With HSE03, we obtain for a free-standing 2D crystal of GeAsSe a calculated widest gap near the Fermi level of 2.610 eV and a calculated gap between filled and empty levels of 2.610 eV.
Calculations on hexagonal Pt2ZrAl [P6_3/mmc] (element: Zr) with r2SCAN yield a mean screening shift of Zr 3d5/2 of 0.17 eV.
With r2SCAN, we obtain for trigonal Ti4In2BC [P-3m1] a volume of 15.6 Å³/atom.
With LDA, we obtain for tetragonal MgCd2S3 [I-4m2] a calculated band gap of 1.50 eV.
With r2SCAN+D4, we obtain for rhombohedral antimony(III) sulfide [R-3m] an energy of formation of -0.24 eV/atom. Experimentally, Sb2S3 (Pnma) has a formation enthalpy of -129.7 kJ/mol (powder, 298 K, direct synthesis calorimetry).
Calculations on tetragonal SnSi3 [P-4m2] with r2SCAN yield a lattice constant a of 4.032 Å, a lattice constant c of 5.754 Å, a density of 3.603 g/cm³, a mean distance to the nearest neighbour of 2.438 Å, a shortest distance from Si to its first shell of neighbours of 2.397 Å and a longest distance from Si to its first shell of neighbours of 2.561 Å.
With PBEsol+DMFT at 600 K, paramagnetic, we obtain for monoclinic La2ScMoO6 [P2_1/c] (double counting: following, kelvin: 600) a paramagnet's gap by DMFT of 1.3 eV, a paramagnet's largest lasting local moment along one axis by DMFT of 2.6 μB and a largest instantaneous local moment along one axis by DMFT of 2.83 μB.
With r2SCAN, we obtain for B1 barium sulphide (+1.5% biaxial strain in (111), no Poisson relaxation) a mean distance to the nearest neighbour of 3.243 Å, a shortest distance from S to its first shell of neighbours of 3.243 Å and a longest distance from S to its first shell of neighbours of 3.243 Å.
With r2SCAN+rVV10, we obtain for monoclinic CuIrS4 [P2_1/c] a density of 6.83 g/cm³, a cohesive energy of 4.37 eV/atom and a states at Fermi level of 0.18 per eV per atom.
With optB88-vdW, we obtain for rhombohedral potassium niobium oxide [R3m] (at 2 GPa) (remark: doubtful) a hole mass (harmonic mean over directions) of 1.724 m_e.
With r2SCAN, we obtain for cubic HoLu3 [Pm-3m] a volume of 29.8 Å³/atom.
Calculations on the (11-20) surface of O3-NaCoO2 [R-3m] (5.8 Å film) with PBEsol yield a mean distance to the nearest neighbour of 1.965 Å, a distance between the film's outermost nuclei of 4.983 Å and a shortest distance between two atoms of 1.823 Å.
Calculations on LiMg2F5 [C2/m] with r2SCAN+U yield a net moment of 0.00 μB/atom.
Calculations on BPSe4 [I-4] with r2SCAN yield a calculated smallest direct gap of 1.832 eV.
With r2SCAN+rVV10, we obtain for orthorhombic SnICl [Pnma] a highest vibration at Γ, without the longitudinal shift of 223 cm⁻¹, a strongest Raman line between 120 and 400 cm⁻¹ of 212 cm⁻¹, a scattering efficiency of the strongest Raman line between 120 and 400 cm⁻¹ of 864.9 10⁻⁹ per cm and steradian, a scattering efficiency of all the Raman lines between 120 and 400 cm⁻¹, longitudinal ones aside of 1283.5 10⁻⁹ per cm and steradian and a share of the strongest Raman line between 120 and 400 cm⁻¹ in the spectrum's area of 11 %.
Calculations on CsCl-type ruthenium monosilicide [Pm-3m] (uniaxially strained by +1.5% along [110], zero transverse strain) with PET-OMAD-S (machine-learned potential) yield a lowest optical phonon at the zone centre (negative if imaginary) of 210.1 cm⁻¹.